Task: estimate the AM05 result for Tl2Hg3Te4 (C2/c).
Answer: volume 32.3 Å³/atom
As measured, it has a volume of 31.42 Å³/atom (293 K, diffraction).

Task: estimate the HSE06 hybrid DFT result for a vacancy on the Ca sublattice (V_Ca) in Sn2Al2Ca2O9 (Pbcn, #60).
Answer: transition level above valence band (-1/-2) 1.45 eV and transition level below conduction band (-1/-2) 3.39 eV

Q: What does r2SCAN meta-GGA give for a (100)-oriented surface of GaIrY (Pnma, #62) (top layer Y, then Ga)?
A: The surface energy is 1.46 J/m2.

Task: estimate the r2SCAN meta-GGA result for RhLaGeN (P4/nmm, #129).
Answer: field gradient Vzz (N) 0.55 ×10²¹ V/m², field gradient's asymmetry (N) 0.00, quadrupole coupling size (N) 0.273 MHz and highest NQR line (N) 0.205 MHz

Q: What does r²SCAN and r²SCAN+rVV10 give for CdSbP (C2, #5) (remark: signs depend on the cell's orientation)?
A: The Pockels coefficient (r12) is 0.63 pm/V and the Pockels coefficient (r43) is -0.11 pm/V.

Q: What does HSE06 hybrid DFT give for a Cd-on-In substitution (Cd_In) in ordered In0.25Al0.75As (Pmm2, #25) (1 out of 4)?
A: The calculated widest gap near the Fermi level is 1.782 eV and the calculated gap between filled and empty levels is 0.000 eV.

Task: estimate the HSE06 hybrid DFT result for the Mg–vacancy complex (Mg_B–V_B) in h-BN (remark: Mg_B–v_B(-3) may not be converged; Mg_B–v_B can rearrange into a lower defect; v_B can rearrange into a lower defect).
Answer: binding energy (positive if they attract) (Mg_B(-1) + v_B(-2) → Mg_B–v_B(-3)) 0.86 eV

Task: estimate the r2SCAN meta-GGA result for Ga2Ir4Sr3 (C2/m, #12).
Answer: elastic constant (C44) 40.1 GPa, elastic constant (C55) 33.5 GPa, elastic constant (C66) 25.3 GPa, elastic constant (C15) -12.7 GPa, elastic constant (C25) 13.6 GPa and elastic constant (C35) 24.2 GPa

Task: estimate the DFT (PBEsol) result for ordered GeHf0.5Zr0.5O3 (Pc, #7) (m/n superlattice, m = 2, n = 2) (remark: doubtful).
Answer: mean electron effective mass 0.71 m_e

Q: What does r2SCAN meta-GGA give for LaY2Ga4 (Immm) (remark: metallic, and in good metals electrons carry most of the heat)?
A: The bulk over shear modulus is 1.36, the longitudinal sound speed is 4.93 km/s, the transverse sound speed is 3.00 km/s, the mean sound speed is 3.32 km/s, the Debye temperature is 343 K and the minimum lattice thermal conductivity is 0.73 W/(m K).

Task: estimate the HSE06 hybrid DFT result for TiTaIrRu5 (Pmm2).
Answer: volume 14.1 Å³/atom

Q: What does r2SCAN meta-GGA give for AlV3C2 (P6_3/mmc, #194)?
A: The resistivity at 300 K of a square wire 8 nm wide in r2SCAN, with any correction for spin-orbit coupling is 28.7 μΩ cm, the Drude lifetime of the electrons at 300 K is 17.8 fs, the phonon-limited resistivity at 77 K by Ziman's formula in r2SCAN, with any correction for spin-orbit coupling is 1.12 μΩ cm, the plasma energy in r2SCAN is 3.43 eV, the rise of the phonon-limited resistivity with temperature at 300 K in r2SCAN, with any correction for spin-orbit coupling is 0.507 % per K and the ratio of the highest to the lowest resistivity by direction in r2SCAN, with any correction for spin-orbit coupling is 3.17.